At the GGA-PBEsol level, MgZrPd2 (P4/mmm) shows a volume of 16.9 Å³ per atom. According to PET-OMAD-S (machine-learned potential), AgCuAl2Te4 (I-42m) has a volume of 28.5 Å³ per atom. At the r2SCAN+rVV10 level, Cs2TlBiSe3 (P-1) shows a volume of 38.7 Å³ per atom. At the r2SCAN meta-GGA level, A15 Nb3Te shows a volume of 18.3 Å³ per atom. At the r2SCAN meta-GGA level, LaCu13 (Fm-3c) shows a volume of 13.5 Å³ per atom. According to r2SCAN meta-GGA, AlGa4NP4 (R3m) (-1.5% (0001) biaxial strain) has a volume of 17.8 Å³ per atom. According to DFT-LDA, AgInRuH6 (P312) has a volume of 9.5 Å³ per atom. According to r2SCAN meta-GGA, Ni2Cu4Al (R3m) has a volume of 11.6 Å³ per atom. At the r2SCAN meta-GGA level, SrRuH8 (I4_1/acd) shows a volume of 9.2 Å³ per atom. According to PET-OMat-S (machine-learned potential), ordered Sn0.5Ge0.25Si0.25 (Pmm2) has a volume of 28.8 Å³ per atom. At the DFT-LDA level, ordered Mg0.5Zn0.5O (P4/mmm) shows a volume of 9.2 Å³ per atom. In experiments on Bi12SiO20 (I23), the volume is 15.63 Å³/atom (diffraction). At the revTPSS level, sillenite bismuth silicon oxide shows a volume of 15.6 Å³ per atom. At the r2SCAN meta-GGA level, Pd6Si (Cmcm) shows a volume of 14.8 Å³ per atom. According to r2SCAN meta-GGA, Ag2InGa2 (C2/m) has a volume of 20.4 Å³ per atom. According to SevenNet-l3i5 (machine-learned potential), Cu6PNbS8 (P-4m2) has a volume of 21.9 Å³ per atom. At the SevenNet-0+D3(BJ) (machine-learned potential) level, Cd5HgS5Te (P3m1) shows a volume of 26.8 Å³ per atom. At the HSE06 hybrid DFT level, KMnVF6 (P312) (-1% (0001) biaxial strain) shows a volume of 16.2 Å³ per atom. According to r2SCAN+rVV10, Ti3Co2Cu (P-3m1) has a volume of 13.6 Å³ per atom. At the r2SCAN meta-GGA level, NiCu5Ga2 (Pbam) shows a volume of 11.9 Å³ per atom. According to HSE06 hybrid DFT, Sr4Cu2O7 (P2_1/c) has a volume of 13.9 Å³ per atom. At the r2SCAN+D3(BJ) level, Ta2Pd (P4/nmm) shows a volume of 16.7 Å³ per atom. At the r2SCAN meta-GGA level, Cr2NiPt9 (P4/mmm) shows a volume of 14.7 Å³ per atom. At the r2SCANh level, CsRbK2Ge9 (I4mm) shows a volume of 32.9 Å³ per atom. According to r2SCAN+rVV10, In4Al2S9 (P2_1) has a volume of 22.8 Å³ per atom.